DFT results

Crystal, Space group, System, Method, Remark, Result, measured
CuPt6Zn10, P-31m, -, r²SCAN, -, energy above the convex hull 89 meV/atom; cohesion energy 3.53 eV per atom; density of states at the Fermi level 0.29 per eV per atom; bare Sommerfeld coefficient 11.7 mJ/(mol K²); calculated density 12.69 g/cm^3; ΔE_f with SOC -0.403 eV per atom, -
RbNiTc2O8, C2/m, -, r2SCAN+U, -, energy above the convex hull 60 meV/atom; density of states at the Fermi level 0.27 per eV per atom; bare Sommerfeld coefficient 7.7 mJ/(mol K²); calculated density 3.84 g/cm^3, -
Mn3N, P-6m2, -, PBEsol+DMFT, -, electronic specific-heat coefficient γ 9.076 mJ/(mol K²), -
B4MoY, Pbam, -, r²SCAN, -, isochoric heat capacity C_V at T = 50 K 6.6 J/(mol K); isochoric heat capacity C_V at T = 100 K 28.2 J/(mol K); isochoric heat capacity C_V at T = 200 K 68.4 J/(mol K); isochoric heat capacity C_V at T = 298 K 97.2 J/(mol K); isochoric heat capacity C_V at T = 600 K 132.0 J/(mol K); isochoric heat capacity C_V at T = 1000 K 142.8 J/(mol K), -
Ti6GaC3, P21/m, -, r²SCAN, -, energy above the convex hull 106 meV/atom; cohesion energy 6.10 eV per atom; density of states at the Fermi level 0.49 per eV per atom; bare Sommerfeld coefficient 11.6 mJ/(mol K²); calculated density 4.97 g/cm^3, -
BaGe2IrNi, I-4m2, -, r²SCAN, -, energy above the convex hull 39 meV/atom; cohesion energy 4.89 eV per atom; density of states at the Fermi level 0.48 per eV per atom; bare Sommerfeld coefficient 5.70 mJ/(mol K²); calculated density 8.45 g/cm^3; ΔE_f with SOC -0.566 eV per atom, -
CoTa, P4/mmm, -, PBEsol+DMFT, not the ground state, electronic specific-heat coefficient γ 15.150 mJ/(mol K²), -
Ir3Rh3Ti2, Pmmm, -, r²SCAN, -, energy above the convex hull 1 meV/atom; cohesion energy 6.61 eV per atom; density of states at the Fermi level 0.71 per eV per atom; bare Sommerfeld coefficient 13.44 mJ/(mol K²); calculated density 14.43 g/cm^3; ΔE_f with SOC -0.730 eV per atom, -
M-type O4TaY, -, -, r²SCAN, -, V(300 K) 12.39 Å³/atom; theoretical density at a temperature of 300 K 7.46 g/cm^3; B_static 161 GPa; volumetric elastic modulus at 0 K 157 GPa; volumetric elastic modulus at room temperature 153 GPa; isobaric heat capacity at room temperature 115.2 J/(mol K), O4TaY (P2/c): volume = 12.22 Å³/atom (diffraction); O4TaY (phase not stated): density = 7.5 g/cm³ (Nb-activated phosphor)
Si3SrW5, Pmma, -, "PET-MAD, harmonic, on a structure that the potential relaxed and DFT didn't", -, MLIP ratio of the top to the bottom of the first phonon gap (1 if gapless) 1; ZPE (MLIP) 34.7 meV/atom; MLIP vibrational entropy S_vib at 298 K 279.0 J/(mol K), -
AgBa2NRu, P4/mmm, -, r2SCAN+rVV10, -, energy above the convex hull 50 meV/atom; cohesion energy 4.21 eV per atom; density of states at the Fermi level 0.41 per eV per atom; bare Sommerfeld coefficient 4.80 mJ/(mol K²); calculated density 6.62 g/cm^3, -
IrNiY2, P2_1/m, -, r2SCAN+DMFT at 600 K with a fixed double counting, -, magnetic-ion share of the DMFT DOS at the gap edge where that share is smaller (0 if gapless or if a wide band sets the gap) 0.00 %; electronic heat capacity coefficient by DMFT 5.6 mJ/(mol K²), -
AlC3La3, Pmma, -, r2SCAN+rVV10, -, energy above the convex hull 0.0 meV/atom; cohesion energy 6.03 eV per atom; density of states at the Fermi level 0.48 per eV per atom; bare Sommerfeld coefficient 7.91 mJ/(mol K²); calculated density 5.24 g/cm^3, -
Al2La2NiZn3, P3m1, -, PBEsol+DMFT, -, electronic specific-heat coefficient γ 15.720 mJ/(mol K²), -
NiO2Pt, R-3m, -, r2SCAN+U, -, energy above the convex hull 2 meV/atom; density of states at the Fermi level 0.35 per eV per atom; bare Sommerfeld coefficient 3.28 mJ/(mol K²); calculated density 10.96 g/cm^3; ΔE_f with SOC -0.908 eV per atom, -
Co2FePt3, Cmmm, -, r²SCAN, -, energy above the convex hull 20 meV/atom; cohesion energy 5.42 eV per atom; density of states at the Fermi level 0.55 per eV per atom; bare Sommerfeld coefficient 7.74 mJ/(mol K²); calculated density 15.43 g/cm^3; ΔE_f with SOC -0.210 eV per atom, -
Sr3MoO6, R-3, -, r²SCAN, -, isochoric heat capacity C_V at T = 50 K 37 J/(mol K); isochoric heat capacity C_V at T = 100 K 94 J/(mol K); isochoric heat capacity C_V at T = 200 K 168 J/(mol K); isochoric heat capacity C_V at T = 298 K 203 J/(mol K); isochoric heat capacity C_V at T = 600 K 235 J/(mol K); isochoric heat capacity C_V at T = 1000 K 244 J/(mol K), -
pyrochlore Hg2O7Ta2, -, -, "r2SCAN, harmonic", -, "upper-to-lower edge frequency ratio of the lowest phonon band gap (r2SCAN, 1 if no gap) 1.1; r2SCAN ZPE 56.2 meV/atom; r²SCAN-calculated S_vib at 298 K 288 J/(mol K)", -
AsSe4Sn5, I4/m, -, r2SCAN+rVV10, -, energy above the convex hull 50 meV/atom; cohesion energy 3.47 eV per atom; density of states at the Fermi level 0.30 per eV per atom; bare Sommerfeld coefficient 7.0 mJ/(mol K²); calculated density 6.29 g/cm^3; ΔE_f with SOC -0.342 eV per atom, -
Co4Ir(0 0 1) surface, I4/mmm, film thickness 8.5 Å, PBEsol+DMFT, -, electronic specific-heat coefficient γ 151.20 mJ/(mol K²), -
TiRu5, P-62m, -, PBEsol+DMFT, -, electronic specific-heat coefficient γ 24.024 mJ/(mol K²), -
AgInS2, P3m1, element: Ag, "r2SCAN+rVV10, harmonic, at constant volume", -, "C_v (r2SCAN, harmonic, T = 298 K) 93.2 J/(mol K)", -
Ag3Br2F6Fe, C2, -, r2SCAN+U, -, energy above the convex hull 58 meV/atom; density of states at the Fermi level 0.36 per eV per atom; bare Sommerfeld coefficient 10.1 mJ/(mol K²); calculated density 5.23 g/cm^3, -
TiSi2-type Al2Ru, -, -, r²SCAN, -, S_vib at 50 K 2.1 J/(mol K); S_vib at 100 K 12.9 J/(mol K); S_vib at 200 K 41.4 J/(mol K); S_vib at 298 K 65.1 J/(mol K); S_vib at 600 K 113.1 J/(mol K); S_vib at 1000 K 150.3 J/(mol K), -
CoLi2, R-3m, -, PBEsol+DMFT at 600 K with a fixed double counting, -, magnetic-ion share of the DMFT DOS at the gap edge where that share is smaller (0 if gapless or if a wide band sets the gap) 0.00 %; electronic heat capacity coefficient by DMFT 25.8 mJ/(mol K²), -
Ac3Si4Zn2, C2/m, -, "r2SCAN+rVV10, harmonic", -, "phonon cutoff frequency from r2SCAN 386 cm-1; r²SCAN-calculated S_vib at 298 K 306.0 J/(mol K); max. imag. phonon freq. (r2SCAN, listed as negative, 0 if none) 0 cm-1; single-axis r.m.s. atomic displacement √⟨u²⟩ of Zn at T = 0 K (r2SCAN with van der Waals correction) 0.0451 Å; average vibrational frequency of Zn (r2SCAN) 149 cm-1; average force constant of the Zn atoms from the r2SCAN meta-GGA 102 N/m", -
LaIn5, Immm, -, r²SCAN, -, energy above the convex hull 18 meV/atom; cohesion energy 3.04 eV per atom; density of states at the Fermi level 0.44 per eV per atom; bare Sommerfeld coefficient 6.24 mJ/(mol K²); calculated density 7.38 g/cm^3, -
C4Fe3NaO12, R32, -, r2SCAN+U, -, energy above the convex hull 29 meV/atom; density of states at the Fermi level 0.43 per eV per atom; bare Sommerfeld coefficient 20.2 mJ/(mol K²); calculated density 3.47 g/cm^3, -
F11Pa2Sr, Ibam, -, r²SCAN, -, energy above the convex hull 18 meV/atom; cohesion energy 5.87 eV per atom; density of states at the Fermi level 0.56 per eV per atom; bare Sommerfeld coefficient 18.6 mJ/(mol K²); calculated density 4.86 g/cm^3; ΔE_f with SOC -4.149 eV per atom, -
Al5Ni4Pt, P4/mmm, -, PBEsol+DMFT, -, electronic specific-heat coefficient γ 9.75 mJ/(mol K²), -
CrO4V-III, -, -, "r2SCAN+U, quasi-harmonic to first order, at constant pressure, with the electrons' part, if any", -, C_p(300 K) from r2SCAN+U 105.6 J/(mol K), -
"a-Si–H (88 at.% Si and 12 at.% H, mass density 2.281 g cm⁻³)", -, -, r2SCAN+rVV10, a learned potential made the glass, S_vib at room temperature 2.29 k_B per atom; zero point energy E_ZP 76.3 meV/atom, -